First-principles data

pseudobrookite ferric titanate by hybrid DFT (HSE06) → magnitude of the largest Fe magnetic moment within atomic spheres 3.95 μ_B
UMgRbBr6 (P-31c, trigonal) by hybrid DFT (HSE06) → magnitude of the largest U magnetic moment within atomic spheres 2.79 μ_B
NiMgK2F6 (P4/mmm, tetragonal) by hybrid DFT (HSE06) → magnitude of the largest Ni magnetic moment within atomic spheres 1.75 μ_B
U3Ce2O10 (P-1, triclinic) by hybrid DFT (HSE06) → magnitude of the largest U magnetic moment within atomic spheres 1.64 μ_B, magnitude of the largest Ce magnetic moment within atomic spheres 0.54 μ_B
Fe2Cs8O7 (P2_1/c, monoclinic) by hybrid DFT (HSE06) → magnitude of the largest Fe magnetic moment within atomic spheres 3.74 μ_B, magnitude of the largest O magnetic moment within atomic spheres 0.21 μ_B
Zn3Mn9O16 (P-4m2) by hybrid DFT (HSE06) → magnitude of the largest Mn magnetic moment within atomic spheres 4.04 μ_B
Mn2CaBaCl8 (P-3, trigonal) by hybrid DFT (HSE06) → magnitude of the largest Mn magnetic moment within atomic spheres 4.31 μ_B
Ag2CuF4 (C2/m) by hybrid DFT (HSE06) → magnitude of the largest Cu magnetic moment within atomic spheres 0.80 μ_B
MgZnMnO4 (Imma) by hybrid DFT (HSE06) → magnitude of the largest Mn magnetic moment within atomic spheres 2.65 μ_B
Zn3Cr4PaO12 (Im-3) by hybrid DFT (HSE06) → magnitude of the largest Cr magnetic moment within atomic spheres 2.24 μ_B
Mg2CuF6 (Cmce, orthorhombic) by hybrid DFT (HSE06) → magnitude of the largest Cu magnetic moment within atomic spheres 0.82 μ_B
IrAgKF6 (P312, trigonal) by hybrid DFT (HSE06) → magnitude of the largest Ir magnetic moment within atomic spheres 0.55 μ_B
dicalcium ferrite (Ca2Fe2O5) (Fmmm, orthorhombic) by hybrid DFT (HSE06) → magnitude of the largest Fe magnetic moment within atomic spheres 3.93 μ_B, magnitude of the largest O magnetic moment within atomic spheres 0.12 μ_B; vs observed: Ca2Fe2O5 (Pnma): ordered moment 4.5 μB (for Fe, 4.2 K)
Sn3Mn2O8 (C2/m, monoclinic) by hybrid DFT (HSE06) → magnitude of the largest Mn magnetic moment within atomic spheres 4.16 μ_B
AuPtRb2O4 (Amm2, orthorhombic) by hybrid DFT (HSE06) → magnitude of the largest Pt magnetic moment within atomic spheres 0.40 μ_B, magnitude of the largest O magnetic moment within atomic spheres 0.22 μ_B
Ni4SrO8 (R-3m, rhombohedral) by hybrid DFT (HSE06) → magnitude of the largest Ni magnetic moment within atomic spheres 1.70 μ_B
C12H20CuN10O6 (P-1, triclinic) by hybrid DFT (HSE06) → magnitude of the largest Cu magnetic moment within atomic spheres 0.74 μ_B
WCaLiF8 (I-4, tetragonal) by hybrid DFT (HSE06) → magnitude of the largest W magnetic moment within atomic spheres 0.50 μ_B
Ir2MgO6 (P321, trigonal) by hybrid DFT (HSE06) → magnitude of the largest Ir magnetic moment within atomic spheres 0.78 μ_B, magnitude of the largest O magnetic moment within atomic spheres 0.28 μ_B
Y7BBr12 (R-3) by hybrid DFT (HSE06) → magnitude of the largest Y magnetic moment within atomic spheres 0.12 μ_B, magnitude of the largest B magnetic moment within atomic spheres 0.11 μ_B
C28H22CuN8O6 (P-1, triclinic) by hybrid DFT (HSE06) → magnitude of the largest Cu magnetic moment within atomic spheres 0.71 μ_B
barium nickel niobate (Ba3NiNb2O9) (P-3m1, trigonal) by hybrid DFT (HSE06) → magnitude of the largest Ni magnetic moment within atomic spheres 1.75 μ_B; vs observed: ordered moment 1.81 μB (for Ni, 2 K, neutron powder diffraction)
Cs2TlMn2Cl7 (I4/mmm) by hybrid DFT (HSE06) → magnitude of the largest Mn magnetic moment within atomic spheres 4.46 μ_B
NaAc3Co2O9 (P321) by hybrid DFT (HSE06) → magnitude of the largest Co magnetic moment within atomic spheres 1.04 μ_B
MnSnWO6 (P-31c) by hybrid DFT (HSE06) → magnitude of the largest Mn magnetic moment within atomic spheres 4.35 μ_B
RaCo2(AsO4)2 (R-3) by hybrid DFT (HSE06) → magnitude of the largest Co magnetic moment within atomic spheres 2.64 μ_B
BaNiReO6 (C2) by hybrid DFT (HSE06) → magnitude of the largest Ni magnetic moment within atomic spheres 0.91 μ_B
MgVO3 (Pnma) by hybrid DFT (HSE06) → magnitude of the largest V magnetic moment within atomic spheres 0.78 μ_B
CaAg2TlF8 (P2/m, monoclinic) by hybrid DFT (HSE06) → magnitude of the largest Ag magnetic moment within atomic spheres 0.34 μ_B
Ti2CaO4 (I4_1/a, tetragonal) by hybrid DFT (HSE06) → magnitude of the largest Ti magnetic moment within atomic spheres 0.68 μ_B
Mn2Na4O5 (Fddd, orthorhombic) by hybrid DFT (HSE06) → magnitude of the largest Mn magnetic moment within atomic spheres 3.26 μ_B
MoS3O9 (Cc, monoclinic) by hybrid DFT (HSE06) → magnitude of the largest Mo magnetic moment within atomic spheres 1.08 μ_B